First-principles data

BLYP run on LaRh2SiAs [I4mm] finished: atomic volume = 20 Å3/atom
PET-OMat-S (machine-learned potential) run on Y2AuAg3 [P4mm] finished: atomic volume = 22 Å3/atom
r2SCAN+D4 run on La4O (lanthanum oxide) [#221], biaxially strained by -2.4% in the (110) plane finished: atomic volume = 27 Å3/atom
r2SCAN+U run on ScNpO4 (scandium neptunium oxide) [#65] finished: atomic volume = 13 Å3/atom
BEEF-vdW run on SnZn2SiSbAs3 [#1] finished: atomic volume = 26 Å3/atom
r2SCAN meta-GGA run on Li3Co3Ti6O16 (lithium cobalt titanium oxide) [#4] finished: atomic volume = 10 Å3/atom
DFT (PBEsol) run on Ga2PSb [#156], uniaxial strain ∥ [1-100]: +0.5% finished: atomic volume = 24 Å3/atom
r2SCAN meta-GGA run on BiRh3O6 (bismuth rhodium oxide) [#65] finished: atomic volume = 12 Å3/atom
OFR2 run on intermetallic ZrAgGa [#194] finished: atomic volume = 18 Å3/atom
r2SCAN+SOC run on CaYRh4 [F-43m] finished: atomic volume = 18 Å3/atom
r2SCAN meta-GGA run on MnNiPdAl [I-4m2] finished: atomic volume = 13 Å3/atom
r2SCAN meta-GGA run on intermetallic Ta4NbRu [#65] finished: atomic volume = 17 Å3/atom
HSE06 hybrid DFT run on Sr2SnH8 (strontium tin hydride) [#12], biaxially strained by -1% in the (001) plane finished: atomic volume = 15 Å3/atom
DFT (PBEsol) run on intermetallic Mn7Ru [#139] (remark: not the ground state; doubtful) finished: atomic volume = 11 Å3/atom
SevenNet-0 (machine-learned potential) run on Fe6RuIr [P-3m1], 2 + 2 superlattice finished: atomic volume = 12 Å3/atom
r2SCANh run on CaTi3O7 (calcium titanium oxide) [#15] finished: atomic volume = 11 Å3/atom
N12 run on FrPbF3 (francium lead fluoride) [#161] finished: atomic volume = 23 Å3/atom
r2SCAN meta-GGA run on CdPbCaO2Cl2 [#8] finished: atomic volume = 21 Å3/atom
HSE06 hybrid DFT run on In3PAsSb [C222] finished: atomic volume = 30 Å3/atom
GFN1-xTB (tight binding) run on open-framework Si (Si24) [Cmcm], +0.8% uniaxial strain along [001] finished: atomic volume = 24 Å3/atom; vs experiment: unstrained Si (Fd-3m): volume 20.02 Å³/atom (diffraction)
r2SCAN+rVV10 run on TlAgCd2Cl8 (thallium silver cadmium chloride) [#10] finished: atomic volume = 25 Å3/atom
r2SCAN meta-GGA run on orthorhombic Mn2B [Fddd] finished: atomic volume = 9 Å3/atom; vs experiment: Mn2B (I4/mcm): volume 9.29 Å³/atom (diffraction)
DFT (PBEsol) run on intermetallic Mn2SnPb3 [#42], biaxially strained by +1.2% in the (001) plane finished: atomic volume = 22 Å3/atom
r2SCAN meta-GGA run on Ca3PbS4 [Pmmm] finished: atomic volume = 24 Å3/atom